| Compound | Symmetry | System | lab value | Functional | Result |
|---|---|---|---|---|---|
| hexagonal YScGa$_{6}$ | No. 187 | - | - | r²SCAN | formation energy -0.51 eV/atom |
| tetragonal Cu$_{4}$TiS$_{4}$ | No. 121 | neutral S vacancy (V$_{S}$), S-rich | - | r²SCAN | E$_{form}$ 3.81 eV |
| tetragonal CaAg$_{8}$In$_{4}$ | No. 139 | - | - | r²SCAN | Ca 3d projected DOS at the Fermi level (states/eV per Ca atom) 0.48; Ag 4d projected DOS at the Fermi level (states/eV per Ag atom) 0.045; In 5s projected DOS at the Fermi level (states/eV per In atom) 0.081; In 5p projected DOS at the Fermi level (states/eV per In atom) 0.44 |
| orthorhombic SrEuHf$_{2}$O$_{6}$ | No. 65 | - | - | r²SCAN | electron DOS mass m$_{de}$ 0.56 m_0; conduction-band effective DOS at 300 K 1.1e+19 cm⁻³; spacing of the two lowest conduction bands in the spin channel of the CBM 0.04 eV; m*$_{DOS}$,h 22 m_0; N$_{V}$ (300 K) 2.6e+21 cm⁻³; VB1–VB2 splitting in the spin channel of the VBM 0.03 eV |
| Mn$_{x}$Co$_{1-x}$Sn$_{2}$ (x = 0.25) | No. 140 | statistically disordered mixed crystal | - | r²SCAN | formation energy 0.10 eV/atom |
| monoclinic NaCoH$_{2}$BP$_{2}$O$_{9}$ | No. 14 | - | - | r²SCAN+U | spontaneous magnetization 0.21 T |
| tetragonal Pb$_{5}$SSe$_{2}$Te$_{2}$ | No. 107 | - | - | PET-OMat-S (machine-learned potential) | volume per atom 32.1 A^3/atom |
| monoclinic C$_{6}$Br$_{4}$O$_{6}$Ru$_{2}$ | No. 12 | at 1 GPa | - | PET-OMat-S+D3(BJ) (machine-learned potential) | lowest zone-center optical phonon frequency (negative if imaginary) 29.29 1/cm |
| triclinic K$_{4}$NiP$_{2}$S$_{8}$ | No. 2 | - | - | r²SCAN | E$_{g}$ (r2SCAN, no SOC) 1.52 eV |
| orthorhombic Ta$_{3}$Ru$_{2}$Pt | No. 51 | - | - | r²SCAN | product of resistivity and electron mean free path along the least favourable axis 16.6 ×10⁻¹⁶ Ω m² |
| cubic Y$_{12}$Co$_{6}$Bi | No. 204 | - | - | r²SCAN | calculated band gap E$_{g}$ 0.00 eV |
| orthorhombic La$_{3}$ScS$_{6}$ | No. 58 | at 600 K | - | r²SCAN | median speed of heat-carrying phonons along the highest-κ direction 1.7 km s⁻¹; median τ of heat-carrying phonons along the κ$_{max}$ direction 2.7 ps |
| rhombohedral AlSiP | No. 160 | at 300 K | - | r²SCAN | frequency below which phonons contribute 50% of κ$_{L}$ in 100 nm grains 153 1/cm; frequency below which phonons contribute 90% of κ$_{L}$ in 100 nm grains 273 1/cm |
| orthorhombic Cs$_{2}$Te$_{3}$ | No. 36 | N at the Te position (N$_{Te}$), site 4a at 0 0.28 0.65 | - | r²SCAN+rVV10 with HSE06 band edges | number of unpaired spins in charge state +3 0.00; number of unpaired spins in charge state +2 1; number of unpaired spins in charge state +1 0.00; number of unpaired spins in charge state 0 1 |
| Ba2BiFeS5 | Pnma | - | ordered moment = 3.78 μB (for Fe, at a low temperature, by neutron diffraction, on a powder) | r²SCAN+rVV10 | maximum local magnetic moment 3.47 μ_B; spontaneous magnetization 0.00 T; FM stabilisation energy against the most favourable competing order -16 meV per magnetic atom |
| orthorhombic Ca$_{3}$Zr$_{2}$O$_{7}$ | No. 63 | (311) surface plane, top layer a half layer of O, then 2 Ca, a half layer of O and O | - | r²SCAN | Δz of surface O (positive away from the slab center) -0.12 Å |
| B8 BaO | - | Sr at the Ba position (Sr$_{Ba}$), in the growth that favours it most | - | r²SCAN with HSE06 band edges | formation energy at the VBM for charge state +2 -0.30 eV; formation energy at the VBM for charge state +1 -0.22 eV; formation energy at the VBM for charge state 0 0.16 eV |
| rock-salt VN | - | - | Debye temperature = 420 K (B1, calorimetric, computed per mole of metal atoms, not per mole of all atoms, low-temperature specific heat) | r²SCAN | max. phonon frequency 604 1/cm; average phonon frequency 363 1/cm; Debye temp. (from avg. phonon frequency) 696 K; largest gap in the phonon spectrum 65 1/cm; zero-point energy 67.5 meV per atom; specific heat at constant volume at 298 K 0.586 J/(g K) |
| KGdCoO3 | Cmcm | - | - | r²SCAN+U | hull distance 111 meV per atom; crystal density 5.04 g/cc |
| ilmenite-type MgSiO$_{3}$ | - | +4.5% shear strain between [11-20] and [0001] | unstrained MgSiO3 (enstatite, Pbca): band gap = 8.8 eV (300 K, normal-incidence specular reflectance) | HSE | calculated direct gap E$_{g}$,dir 8.266 eV; E(ε) − E(0) 5.894 meV per atom; shear stress 4.800 GPa |
| La4IrSi | P21/m | - | - | r²SCAN | product of resistivity and electron mean free path along the least favourable axis 33.6 ×10⁻¹⁶ Ω m²; current spin polarisation P 3 % |
| orthorhombic Ni$_{5}$GaB$_{2}$ | No. 71 | - | - | r²SCAN | main component V$_{zz}$ of the EFG tensor at Ga -4.18 ×10²¹ V/m²; asymmetry parameter η of the Ga EFG tensor 0.19; magnitude of e²qQ/h at the Ga site 17.3 MHz; maximum gallium nuclear quadrupole resonance (NQR) frequency 8.69 MHz; main component V$_{zz}$ of the EFG tensor at B -0.31 ×10²¹ V/m²; asymmetry parameter η of the B EFG tensor 0.25 |
| orthorhombic Fr$_{3}$CsCuBr$_{3}$ | No. 38 | - | - | vdW-DF2 | volume per atom 53.7 A^3/atom |
| trigonal SrMn$_{2}$F$_{6}$ | No. 162 | - | - | HSE | size of the largest magnetic moment inside any manganese atomic sphere 4.28 μ_B |